Values from experiment

composition & method & unit-cell volume \\
\hline
LaGa2 (AlB2 type, P6/mmm, 3 atoms per cell) & experiment & 71.37 Å³, or 23.79 Å³ per atom \\
IrP3 (skutterudite, Im-3, 32 atoms per cell, 298 K) & experiment & 514.9 Å³, or 16.09 Å³ per atom \\
SmH2 (Fm-3m, 12 atoms per cell) & experiment & 155.2 Å³, or 12.93 Å³ per atom \\
KAl11O17 (D5_6, P63/mmc, 58 atoms per cell) & experiment & 614.8 Å³, or 10.60 Å³ per atom \\